Task: estimate the PBEsol result for L10 PtZn in P4/mmm.
Answer: lowest optical phonon at the zone centre (negative if imaginary) 159.6 cm⁻¹, mean linear thermal expansion coefficient at 300 K 10.92 10⁻⁶/K, mean Grüneisen parameter at 300 K 2.337, heat capacity at constant pressure at 300 K 49.24 J/(mol K) and entropy at 298.15 K 74.80 J/(mol K)

Q: What does PBEsol give for Mo3Ti in Cmmm?
A: The lowest optical phonon at the zone centre (negative if imaginary) is 110.5 cm⁻¹, the mean linear thermal expansion coefficient at 300 K is 5.730 10⁻⁶/K, the mean Grüneisen parameter at 300 K is 1.550, the heat capacity at constant pressure at 300 K is 95.36 J/(mol K) and the entropy at 298.15 K is 114.36 J/(mol K).

Task: estimate the PBEsol result for wakefieldite (O4VY).
Answer: lowest optical phonon at the zone centre (negative if imaginary) 88.52 cm⁻¹, mean linear thermal expansion coefficient at 300 K 3.840 10⁻⁶/K, mean Grüneisen parameter at 300 K 0.668, heat capacity at constant pressure at 300 K 111.72 J/(mol K) and entropy at 298.15 K 115.38 J/(mol K)
In the lab, it shows a linear thermal expansion coefficient of 7.3 10⁻⁶/K and a heat capacity of 104 J/(mol K) (single crystal, 300 K).

Q: What does PBEsol give for B1 CNb?
A: The mean linear thermal expansion coefficient at 300 K is 5.391 10⁻⁶/K, the mean Grüneisen parameter at 300 K is 1.859, the heat capacity at constant pressure at 300 K is 37.36 J/(mol K) and the entropy at 298.15 K is 34.08 J/(mol K).
When CNb (Fm-3m) is measured, the linear thermal expansion coefficient is 6.65 10⁻⁶/K (293 to 1373 K), the heat capacity is 36.9 J/(mol K) (300 K) and the standard entropy is 35.1 J/(mol K) (298 K).

Task: estimate the PET-OMAD-S (machine-learned potential) result for wurtzite GaP in P63mc.
Answer: entropy at 298.15 K 54.70 J/(mol K)
In experiments on GaP (cubic, F-43m), the standard entropy is 52.3 J/(mol K) (298 K).

Q: What does a learned potential, harmonic, on a structure that the potential relaxed and DFT didn't give for CaO6Re2 in Pmc21?
A: The ratio of the lowest phonon gap's upper edge to its lower (1 if there is no gap) by a learned potential is 1.23, the zero-point energy by a learned potential is 70.0 meV per atom and the vibrational entropy at 298 K by a learned potential is 164.7 J/(mol K).

Task: estimate the PET-OMAD, harmonic, at constant volume, on a structure that the potential relaxed and DFT didn't result for C14 Laves phase Tc2Y (at: M).
Answer: harmonic heat capacity at 298 K by a learned potential 71.4 J/(mol K)

Task: estimate the PET-OMAD-S (machine-learned potential) result for AuCu3-type Bi3La.
Answer: lowest optical phonon at the zone centre (negative if imaginary) 64.73 cm⁻¹, mean linear thermal expansion coefficient at 300 K 24.63 10⁻⁶/K, mean Grüneisen parameter at 300 K 2.795, heat capacity at constant pressure at 300 K 105.20 J/(mol K) and entropy at 298.15 K 234.88 J/(mol K)

Task: estimate the self-consistent phonons (a learned potential corrected by PBEsol, on DFT's structure as the potential relaxed it when warm) result for Ba3O2Te in I4/mmm (temperature: 1200).
Answer: vibrational entropy at 1200 K by SCPH in a potential corrected to PBEsol 447.0 J/(mol K)

Q: What does PBE give for B1 BrCs?
A: The mean linear thermal expansion coefficient at 300 K is 44.12 10⁻⁶/K, the mean Grüneisen parameter at 300 K is 1.685, the heat capacity at constant pressure at 300 K is 52.90 J/(mol K) and the entropy at 298.15 K is 120.72 J/(mol K).
When BrCs (CsCl structure, Pm-3m) is measured, the Grüneisen parameter is 1.93 (298 K, thermal expansion data). When BrCs (Pm-3m) is measured, the linear thermal expansion coefficient is 47.2 10⁻⁶/K (300 K), the heat capacity is 52.2 J/(mol K) (298.15 K) and the standard entropy is 27.02 cal/(mol K) (298 K).

Q: What does PBEsol, quasi-harmonic to first order, at constant pressure, with the electrons' part, if any give for Al4Tb in Imma?
A: The heat capacity at constant pressure at 300 K by PBEsol is 117.0 J/(mol K).

Q: What does PET-OMAD-S (machine-learned potential) give for galena (PbS) in Fm-3m (initially in the B1 phase)?
A: The mean linear thermal expansion coefficient at 300 K is 21.94 10⁻⁶/K, the mean Grüneisen parameter at 300 K is 2.242, the heat capacity at constant pressure at 300 K is 50.58 J/(mol K) and the entropy at 298.15 K is 92.02 J/(mol K).
In the lab, it shows a linear thermal expansion coefficient of 20 10⁻⁶/K (rock-salt, 300 K), a Grüneisen parameter of 1.94 (galena), a heat capacity of 49.5 J/(mol K) (298 K) and a standard entropy of 91.2 J/(mol K) (298.15 K, evaluated compilation).

Task: estimate the a learned potential, harmonic, at constant volume, on a structure that the potential relaxed and DFT didn't result for BrClI in P-1.
Answer: harmonic heat capacity at 298 K by a learned potential 72.0 J/(mol K)

Task: estimate the r2SCAN, harmonic result for perovskite HoO3V (element: O).
Answer: ratio of the lowest phonon gap's upper edge to its lower (1 if there is no gap) by r2SCAN 1, zero-point energy by r2SCAN 64.8 meV per atom, vibrational entropy at 298 K by r2SCAN 95.5 J/(mol K), mean frequency of O's phonons by r2SCAN 434 cm⁻¹, mean force constant of O by r2SCAN 193 N/m and root-mean-square displacement of O along one axis at 0 K by r2SCAN 0.053 Å

Task: estimate the PBEsol result for V3W in Fm-3m.
Answer: mean linear thermal expansion coefficient at 300 K 6.788 10⁻⁶/K, mean Grüneisen parameter at 300 K 1.605, heat capacity at constant pressure at 300 K 96.20 J/(mol K) and entropy at 298.15 K 115.44 J/(mol K)

Q: What does PET-OMAD-S (machine-learned potential) give for MgPt in P-6m2?
A: The lowest optical phonon at the zone centre (negative if imaginary) is 171.7 cm⁻¹, the mean linear thermal expansion coefficient at 300 K is 12.45 10⁻⁶/K, the thermal expansion coefficient across the c axis at 300 K is 12.09 10⁻⁶/K, the thermal expansion coefficient along the c axis at 300 K is 13.18 10⁻⁶/K, the mean Grüneisen parameter at 300 K is 1.788 and the heat capacity at constant pressure at 300 K is 47.18 J/(mol K).